First-principles data

| crystal | symmetry | system | theory | volume [Å³ per atom] | experimental value |
|---|---|---|---|---|---|
| LaNiCu2 | R-3m | - | SevenNet-0 (machine-learned potential) | 18.1 | - |
| Cs5RbIn2Bi2As2 | C2/m | - | r2SCAN+rVV10 | 42.9 | - |
| tantalum aluminum carbide (Ta<sub>2</sub>AlC) | P6<sub>3</sub>/mmc | at 15 GPa | DFT (PBEsol) | 13.2 | - |
| C<sub>5</sub>H<sub>7</sub>AgO<sub>2</sub> | P2<sub>1</sub>/c | - | r2SCAN+rVV10 | 8.7 | - |
| La-Ag-In compound La<sub>3</sub>Ag<sub>3</sub>In | P-1 | - | SevenNet-0 (machine-learned potential) | 28.4 | - |
| SnSiO<sub>4</sub> | C222<sub>1</sub> | - | AM05 | 15.4 | - |
| La2CuNiRu2Ge4 | C222 | - | DFT (PBEsol) | 17.8 | - |
| L12 Pd3Sn | Pm-3m | - | DFT (r2SCAN) | 16.0 | volume 15.61 Å³/atom (diffraction) |
| Ba5(BO3)3F | Pnma | - | rVV10 | 16.4 | volume 16.12 Å³/atom (293 K, diffraction) |
| CsMg<sub>5</sub>ZnAl<sub>5</sub>Te<sub>14</sub> | P1 | - | DFT (r2SCAN) | 33.9 | - |
| Sc-Rh-Cu compound ScRhCu<sub>2</sub> | Pma2 | - | DFT (r2SCAN) | 14.1 | - |
| MoS2 | P63/mmc | - | r2SCAN+rVV10 | 19.7 | volume 17.73 Å³/atom (diffraction) |
| barium titanium tantalum oxide (Ba<sub>2</sub>TiTaO<sub>6</sub>) | Fm-3m | - | DFT (PBEsol) | 13.0 | - |
| YSiGe | P6/mmm | - | PET-OMat-S (machine-learned potential) | 20.5 | - |
| Mo-Cr compound Mo<sub>4</sub>Cr<sub>5</sub> | I4/mmm | - | DFT (r2SCAN) | 14.2 | - |
| Ba2SiO4 | Fddd | - | r2SCAN+D3(BJ)-ATM | 17.3 | Ba2SiO4 (Pnma): volume 15.84 Å³/atom (diffraction) |
| barium niobium tin oxide (Ba<sub>3</sub>NbSn<sub>2</sub>O<sub>9</sub>) | P-3m1 | - | SevenNet-0 (machine-learned potential) | 15.0 | - |
| SrTaH7 | P21/m | at 9 GPa | hybrid DFT (HSE06) | 8.6 | - |
| Lu2S2BrI | Pmm2 | - | rVV10 | 30.2 | - |
| copper sulfide (Cu<sub>5</sub>S<sub>4</sub>) | I-42m | - | DFT (r2SCAN) | 16.4 | - |
| Sr-Zn-Ga compound Sr<sub>3</sub>ZnGa<sub>2</sub> | Cmmm | - | DFT (r2SCAN) | 29.3 | - |
| Hf-Ti-Sn compound Hf<sub>3</sub>Ti<sub>4</sub>Sn<sub>2</sub> | C2/m | - | DFT (r2SCAN) | 19.8 | - |
| K<sub>2</sub>Ag<sub>2</sub>TeO<sub>6</sub> | C2/m | - | DFT (r2SCAN) | 15.8 | - |
| magnesium ruthenium oxide (MgRuO<sub>4</sub>) | Pnc2 | -0.8% biaxial strain parallel to (001) | DFT (r2SCAN) | 10.5 | - |